DFT results

With HSE06, we obtain for Rb(H2SeO3)(HSeO3) (space group P212121) a calculated direct band gap of 5.71 eV and a calculated band gap with SOC of 5.63 eV. In the lab, Rb(H2SeO3)(HSeO3) (P212121) shows an optical gap of 4.84 eV (single crystal, 293 K, optical absorption edge).
With r2SCAN, we obtain for rhombohedral Sr7Ta4V2O21 (space group R32, No. 155) (remark: the magnetic order is undecided) a largest site-resolved magnetic moment of 0.83 Bohr magnetons, a saturation magnetisation μ_0M_s of 0.05 T, an abs(P(EF)) of 100 % and a FM stabilisation energy against the most favourable competing order of 0.0 meV per magnetic atom.
With r2SCAN+rVV10 with HSE06 band edges, we obtain for Mg on Ga's site in Ga2SbAs (space group I-42d) (in the growth that favours it most) an E_form (EF at midgap) of 0.44 eV.
Calculations on rhombohedral Ti3NbCu2Al6 (space group R3m, No. 160) with r2SCAN+D3(BJ)-ATM yield a formation energy per atom of -0.4 eV per atom.
With LDA, we obtain for hexagonal Y2ScAl6 (space group P6/mmm, No. 191) (remark: doubtful: it includes the strain energy of another functional's geometry) a formation energy per atom of -0.5 eV per atom.
With r2SCAN+rVV10, we obtain for gamma-AgI an rms vibrational amplitude of silver along a single axis at T = 298 K of 0.292 Å and an rms vibrational amplitude of iodine along a single axis at T = 298 K of 0.240 Å.
With r2SCAN+rVV10 with HSE06 band edges, we obtain for YSi2 (103) (I4_1/amd)/TbPO4 (110) (I4_1/amd) (remark: this method failed a lab check: a barrier's change between two metals on one substrate; 4f levels left out) an n-SBH of 3.14 eV and a p-SBH of 4.77 eV.
Calculations on Nb2S (space group P4/nmm) with r2SCAN+rVV10 yield a K0 of 101 GPa.
With r2SCAN+SOC, we obtain for tetragonal Ca2CoNi3Ge4 (space group P-4m2, No. 115) an orbital moment per Co atom (M ∥ c) of 0.054 Bohr magnetons and a m_orb(Co) for M ∥ a of 0.062 Bohr magnetons.
Calculations on monoclinic Li2Ba2US5 (space group C2/m, No. 12) (T = 300 K) with r2SCAN yield a median velocity of phonons carrying heat along the worst-conducting direction of 1.2 km s⁻¹ and a median τ of heat-carrying phonons along the direction of lowest κ of 19 ps.
Calculations on hexagonal HfAlSi (space group P-62m, No. 189) with r2SCAN+SOC yield a density of states N(E) averaged over approximately EF ± 0.2 eV of 0.547 states/eV per atom.
Calculations on rhombohedral K3Au3As2 (space group R-3m, No. 166) (T = 300 K) with r2SCAN+rVV10 yield a wavenumber below which vibrational modes carry 50% of the heat current of 22 cm^-1 and a wavenumber below which vibrational modes carry 90% of the heat current of 76 cm^-1.
Calculations on tetragonal LaPtSi (space group I4_1md, No. 109) with HSE06 (remark: without LO-TO splitting) yield an ω_max(Γ) of 323 cm^-1.
With r2SCAN+SOC, we obtain for a neutral vacant aluminum site (next to 8 Ru) in tetragonal Ru2RhAl3 (space group P4/mmm, No. 123) (24 atoms/cell) a density of states N(E) averaged over approximately EF ± 0.4 eV of 0.726 states/eV per atom.
With HSE06, we obtain for orthorhombic Y3ScAs4 (space group Cmmm, No. 65) a calculated band gap of 0.0 eV.
With r2SCAN, we obtain for tetragonal RbLiS (space group P4/nmm, No. 129) an E(VB) − E(VB−1) of 0.00 eV.
With MACE-MPA-0 (machine-learned potential), we obtain for hexagonal Ru7Co (space group P-6m2, No. 187) (remark: without LO-TO splitting) an ω_max(Γ) of 247 cm^-1.
With HSE06, we obtain for chalcopyrite CuAlSe2 (+1% strain applied along the [001] axis) a mean transverse strain ε_trans of -0.395 %.
Calculations on β-quartz SiO2 with MACE-MPA-0 (machine-learned potential) yield an atomic volume of 14 Å^3/atom. In the lab, SiO2 (P6222) shows a volume of 13.23 Å³/atom (diffraction).
Calculations on a (0001) film of V2Ru (about 13 Å thick ({111} on the underlying cubic axes), with Ta for the outermost V) with HISS yield a work function of 3.4 eV.
Calculations on orthorhombic Ag4Au3 (space group Immm, No. 71) with r2SCAN yield a K0 of 124 GPa.
Calculations on tetragonal MgZnAl2 (space group I4/mmm, No. 139) with r2SCAN yield an Im ε_inter at ħω = 0.5 eV of 67, an Im ε_inter at ħω = 0.75 eV of 67, an Im ε_inter at ħω = 1 eV of 40, an Im ε_inter at ħω = 1.25 eV of 36, an Im ε_inter at ħω = 1.5 eV of 27 and an Im ε_inter at ħω = 2 eV of 39.
Calculations on cubic MgHfIrZn (space group F-43m, No. 216) with PET-OMAD-S (machine-learned potential) yield a lowest optical phonon frequency at Γ (imaginary shown as negative) of 105.3 cm^-1.
With r2SCAN, we obtain for Ti6Fe5Ga (space group Immm) a 3d-projected electron count per Ti site in the occupied bands of 2.9, an occupied Ti 3d band centre relative to EF of -1.87 eV, a 3d-projected electron count per Fe site in the occupied bands of 6.9, an occupied Fe 3d band centre relative to EF of -2.01 eV, a 4s-projected electron count per Ga site in the occupied bands of 1.2 and an occupied Ga 4s band centre relative to EF of -7.09 eV.